Measured properties

Ca2NBr (R-3m, hexagonal axes, Z = 3) by measurement -> volume of the unit cell 257.9 Å³, or 21.49 Å³ per atom
Cs(MnP)2 (I4/mmm, Z = 2, 298 K, X-ray powder diffraction) by measurement -> volume of the unit cell 238.2 Å³, or 23.82 Å³ per atom